Calculated properties

| formula | space group | system | experimental value | functional | remark | result |
|---|---|---|---|---|---|---|
| monoclinic Sr2Bi2O5 | P21/m | - | - | r²SCAN | - | formation energy from the elements -2.13 eV/atom |
| tetragonal LaY(AsO4)2 | I-4 | - | - | r²SCAN | - | per-atom electron population of the occupied La(5d) states 1.1; La 5d-band center vs. VBM (occupied states) -2.93 eV; per-atom electron population of the occupied La(4f) states 0.2; La 4f-band center vs. VBM (occupied states) -1.82 eV; per-atom electron population of the occupied Y(4d) states 1.1; Y 4d-band center vs. VBM (occupied states) -2.92 eV |
| LaAl0.25Sc0.75O3/CaSnO3 on SrTiO3(001) | - | - | - | a dielectric-dependent hybrid + SOC | - | valence-band offset (LaAl0.25Sc0.75O3 minus CaSnO3) 0.881 eV; computed band gap of LaAl0.25Sc0.75O3 6.288 eV; computed band gap of CaSnO3 5.189 eV |
| beta-SiB3 | - | point defect C_Si, site 8i at 0.23 0.25 0.56, in the growth that favours it most | - | r2SCAN with HSE06 band edges | - | defect formation energy with EF halfway between the VBM and CBM 2.44 eV |
| rhombohedral Ge2SiAs | R-3 | - | - | Boltzmann equation in r2SCAN+D4 | - | wave-like tunneling fraction of the lattice thermal conductivity at 300 K from the Boltzmann transport equation with r2SCAN 1.70 %; isotropic average of the lattice thermal conductivity tensor at 300 K (Boltzmann transport, r2SCAN meta-GGA) 14.67 W/(m K); mean phonon Γ/ω (r2SCAN+vdW, 300 K) 0.5 %; κ_lat along the lowest-conductivity axis (T = 300 K, r2SCAN+rVV10) 13.18 W/(m K); lattice thermal conductivity anisotropy ratio κ_max/κ_min at 300 K (BTE, r2SCAN) 1.34 |
| defect stannite ZnGa2Se4 | I-42m | - | bulk modulus 47 GPa (defect stannite, powder, 300 K, high-pressure X-ray diffraction); ZnGa2Se4 (defect chalcopyrite, I-4): density 5.21 g/cm³ (structure assignment uncertain) | r²SCAN | - | modulus of rigidity 27.6 GPa; Young's modulus (Y) 69.1 GPa; Poisson's coefficient ν 0.25; density 5.14 g/cm³; hydrostatic bulk modulus 46.0 GPa; universal anisotropy index (5G_V/GR + KV/KR − 6) 1.0 |
| monoclinic BiInSe2 | C2/m | - | - | HSE06 + SOC | - | Seebeck coefficient at zero doping and 300 K with 1/τ(E) ∝ DOS(E) -16 μV K⁻¹; Seebeck coefficient at zero doping and 600 K with 1/τ(E) ∝ DOS(E) -28 μV K⁻¹; Seebeck coefficient at zero doping and 900 K with 1/τ(E) ∝ DOS(E) -27 μV K⁻¹ |
| rhombohedral YOF | - | point defect V_O^{0}, q=0 | - | HSE | this method missed its lab check | formation energy with respect to 1/2 O2 in the gas phase 6.92 eV |